{"formula": "L12 TaCo₃", "sg": "Pm3̄m", "xc": "r2SCAN", "density [g/cm³]": 12.54, "states at Fermi level [per eV per atom]": 0.67, "lab value": "density 12.25 g/cm³ (α, Cu3Au type, X-ray density, metastable phase, X-ray diffraction)"}
{"formula": "tetragonal LiYbF₄", "sg": "I4₁/a", "xc": "r2SCAN+rVV10", "volume [Å³/atom]": 11.4, "lab value": "volume 11.63 Å³/atom (diffraction)"}
{"formula": "calcite CaCO3", "sg": "R-3c", "xc": "r2SCAN", "highest vibration at Γ, without the longitudinal shift [cm⁻¹]": 1443, "strongest Raman line between 120 and 400 cm⁻¹ [cm⁻¹]": 285, "scattering efficiency of the strongest Raman line between 120 and 400 cm⁻¹ [10⁻⁹ per cm and steradian]": 43.4, "scattering efficiency of all the Raman lines between 120 and 400 cm⁻¹, longitudinal ones aside [10⁻⁹ per cm and steradian]": 54.0, "share of the strongest Raman line between 120 and 400 cm⁻¹ in the spectrum's area [%]": 43, "lab value": "CaCO3 (calcite, R-3c): highest zone-centre phonon 1440 cm⁻¹ (powder, film, micro-Raman)"}
{"formula": "tetragonal LiAgBr₂", "sg": "P4̄m2", "xc": "r2SCAN", "electronic permittivity by r2SCAN": 3.29}
{"formula": "rhombohedral ordered Sc₀.₅Al₀.₅N", "sg": "R3̄m", "case": "(0001) biaxial strain, ε = -0.8%", "xc": "PBEsol", "mean electron effective mass [m_e]": 0.35}
{"formula": "monoclinic OsO₂F", "sg": "P2₁/c", "xc": "r2SCAN+rVV10", "formation energy [eV/atom]": -1.38}
{"formula": "HgAs2", "sg": "P-3m1", "xc": "HSE06", "calculated least direct gap [eV]": 1.43}
{"formula": "triclinic NaAu(IO₃)₄", "sg": "P1", "xc": "HSE06", "calculated least direct gap [eV]": 3.63, "lab value": "band gap 2.6 eV"}
{"formula": "FeGe2Se5", "sg": "C2221", "xc": "r2SCAN", "volume [Å³/atom]": 26.0}
{"formula": "macedonite (PbTiO₃)", "case": "(001) biaxial strain, ε = +1%", "xc": "SevenNet-l3i5+D3(BJ) (machine-learned potential)", "energy relative to the unstrained cell [meV/atom]": 1.127, "mean in-plane stress, positive in tension [GPa]": 1.497}
{"formula": "hexagonal Ta₂WN₃", "sg": "P6̄", "xc": "PBEsol", "volume [Å³/atom]": 11.0}
{"formula": "monoclinic V₅F₁₂", "sg": "C2/m", "xc": "r2SCAN+U", "density [g/cm³]": 3.72, "energy above competing phases [meV/atom]": 22}